Calculations on GaNaSiS4 (space group Cmcm) with DFT-HSE06 yield a calculated least direct gap of 3.01 eV and a calculated band gap with spin-orbit coupling of 2.97 eV.
Calculations on CdI2-type cobalt(IV) oxide with GW (G₀W₀@HSE06) yield a calculated least direct gap of 2.35 eV, a calculated band gap with spin-orbit coupling of 2.00 eV, a quasiparticle weight at valence top of 0.72 and a quasiparticle weight at conduction bottom of 0.70.
Calculations on C17H13AgClN3S (space group P-1) with r2SCAN+rVV10 yield a calculated least direct gap of 2.80 eV.
With DFT-HSE06, we obtain for ditin trioxide (space group R-3) a calculated least direct gap of 3.48 eV.
Calculations on Ga2Mg2Se4S (space group P-3m1) with DFT-HSE06 yield a calculated least direct gap of 1.55 eV.
With DFT-r2SCAN, we obtain for GaSc2O4 (space group C2/m) a calculated least direct gap of 3.28 eV.
Calculations on KTlO (space group C2/m) with DFT-HSE06 yield a calculated least direct gap of 2.53 eV, a calculated band gap with spin-orbit coupling of 1.84 eV and a calculated least direct gap with spin-orbit coupling of 2.52 eV.
With DFT-HSE06, we obtain for CuPt-ordered In0.5Ga0.5As a calculated least direct gap of 0.50 eV and a calculated band gap with spin-orbit coupling of 0.37 eV. When In0.5Ga0.5As (alloy) is measured, the band gap is 0.8 eV (polycrystal, 100 K, direct, n = 5e16 to 2.5e18 cm-3, photoconductivity). When In0.5Ga0.5As (alloy, F-43m) is measured, the band gap is 0.75 eV.
With DFT-HSE06, we obtain for K6Br5F (space group C2/m) a calculated least direct gap of 5.59 eV, a calculated band gap with spin-orbit coupling of 5.43 eV and a calculated least direct gap with spin-orbit coupling of 5.43 eV.
With DFT-HSE06, we obtain for Ta2Si2O12S (space group Cc) a calculated least direct gap of 5.64 eV, a calculated band gap with spin-orbit coupling of 5.49 eV and a calculated least direct gap with spin-orbit coupling of 5.53 eV.
Calculations on C10H9AuBrNS (space group P-1) with DFT-HSE06 yield a calculated least direct gap of 3.92 eV, a calculated band gap with spin-orbit coupling of 3.84 eV and a calculated least direct gap with spin-orbit coupling of 3.85 eV.
With DFT-r2SCAN, we obtain for UTl4O5 (space group I4/m) a calculated least direct gap of 1.51 eV and a calculated band gap with spin-orbit coupling of 1.20 eV.
Calculations on In4As2S3 (space group Cmc21) with r2SCAN+rVV10 yield a calculated least direct gap of 1.34 eV.
With DFT-HSE06, we obtain for C15H10BrClO2S (space group P-1) a calculated least direct gap of 4.38 eV and a calculated band gap with spin-orbit coupling of 4.33 eV.
With DFT-HSE06, we obtain for FrHPO3F (space group P-1) a calculated least direct gap of 6.72 eV, a calculated band gap with spin-orbit coupling of 6.69 eV and a calculated least direct gap with spin-orbit coupling of 6.69 eV.
With DFT-HSE06, we obtain for Sr3LaSbTe3 (space group P4/mmm) a calculated least direct gap of 0.65 eV.
Calculations on β-zinc molybdenum oxide with r2SCANh yield a calculated least direct gap of 3.43 eV, a calculated band gap with spin-orbit coupling of 3.40 eV, a density of 5.76 g/cm³ and an energy above competing phases of -23 meV/atom. In experiments on ZnMoO4 (P2/c), the band gap is 3.22 eV (wolframite) and the band gap is 3.17 eV (powder, diffuse reflectance). In experiments on ZnMoO4 (P-1), the density is 4.34 g/cm³.
With r2SCAN+rVV10, we obtain for CmSeI (space group Pmmn) a calculated least direct gap of 2.54 eV.
Calculations on CaRa4S5 (space group R-3m) with DFT-HSE06 yield a calculated least direct gap of 3.34 eV, a calculated band gap with spin-orbit coupling of 3.11 eV and a calculated least direct gap with spin-orbit coupling of 3.16 eV.
With DFT-HSE06, we obtain for ZrAg2F8 (space group P-3m1) a calculated least direct gap of 2.78 eV.
With DFT-HSE06, we obtain for Cr3Mn2Co3O16 (space group Cm) a calculated least direct gap of 2.08 eV.
Calculations on Bi2ZnB2O7 (space group Pba2) (on the r2SCAN structure) with DD-RSH-CAM with spin-orbit coupling yield a calculated least direct gap of 4.68 eV.
With DFT-HSE06, we obtain for K3B12H12Br (space group R-3m) a calculated least direct gap of 6.25 eV and a calculated band gap with spin-orbit coupling of 6.09 eV.
Calculations on HgHfSe2 (space group R3m) with DFT-HSE06 yield a calculated least direct gap of 1.02 eV, a calculated band gap with spin-orbit coupling of 0.77 eV and a calculated least direct gap with spin-orbit coupling of 1.02 eV.